With r2SCAN, we obtain for Ti2CrSn4 in P-1 a mean atomic volume of 21.4 Å³ per atom. Calculations on Rb4Ge(P2Se6)2 in Pca21 with revPBE+D3 yield a mean atomic volume of 28.8 Å³ per atom. Experiment gives Rb4Ge(P2Se6)2 (Pca21) a volume of 30.18 Å³/atom (293 K, diffraction).